Calculated properties

| Compound | Symmetry | System | lab value | Functional | Volume [Å3/atom] |
|---|---|---|---|---|---|
| Ta₂N₃ | P-4m2, #115 | - | - | PBE | 10.4 |
| KLa2NbO6 | C2/m | - | - | HSE06 | 15.8 |
| CaC2-I | I4/mmm | - | CaC2 (P-1): volume 16.32 Å³/atom (diffraction) | PBEsol | 15.5 |
| ilmenite-type SnTiO₃ | R-3, #148 | - | - | r²SCAN+rVV10 | 15.2 |
| YKSb₄O₁₂ | P-31m, #162 | - | - | r2SCAN | 14.5 |
| CaMg2Sb2 | P-3m1 | - | volume 28.51 Å³/atom (diffraction) | r²SCAN+rVV10 | 28.1 |
| magnesium imide | P4/nmm, #129 | - | MgNH (P6/m): volume 11.87 Å³/atom (300 K, diffraction) | rev-vdW-DF2 | 11.2 |
| Os₃NaO₉ | P-3m1, #164 | - | - | r2SCAN | 12.3 |
| inverse perovskite rubidium auride oxide | - | - | volume 33.29 Å³/atom (diffraction) | PBE | 36.2 |
| KBiTi2O6 | I4mm | - | - | HSE06 | 13.6 |
| B1 strontium monoselenide | - | (001) biaxial strain, ε = -2.4% | unstrained SrSe (Fm-3m): volume 30.23 Å³/atom (diffraction) | optB88-vdW | 29.4 |
| alpha-trimagnesium dibismuthide | - | - | - | PET-OMAD-S (machine-learned potential) | 27.6 |
| MoWN₄ | P-6m2, #187 | - | - | r2SCAN | 9.5 |
| Ir₆Nb₂B | Fm-3m, #225 | - | - | r2SCAN | 14.1 |
| Zn₂P₂SeS₅ | P2₁/m, #11 | - | - | HSE06+D3 | 19.5 |
| VNaH₄ | P2₁/m, #11 | - | - | r2SCAN | 8.0 |
| tetragonal lead titanium oxide | - | (001) biaxial strain, ε = +2% | unstrained PbTiO3 (P4mm): volume 12.63 Å³/atom (diffraction) | SevenNet-l3i5+D3(BJ) (machine-learned potential) | 12.8 |
| PbAg₃ | Pm-3m, #221 | - | - | PET-OMAD-S (machine-learned potential) | 19.3 |
| Ru₂Si | Pnma, #62 | - | - | r2SCAN | 13.0 |
| C₆N₃Cl₁₅ | R3m, #160 | - | - | r²SCAN+D4 | 25.9 |
| CaIn2Te2I2 | P3m1 | - | - | r²SCAN+rVV10 | 37.7 |
| Y₂CaSe₄ | P2/m, #10 | - | - | r²SCAN+rVV10 | 28.0 |
| Na₂SrS₂O₈ | R-3m, #166 | - | - | r2SCAN | 12.2 |
| Ti₂NiS₄ | Fd-3m, #227 | - | - | r2SCAN | 17.1 |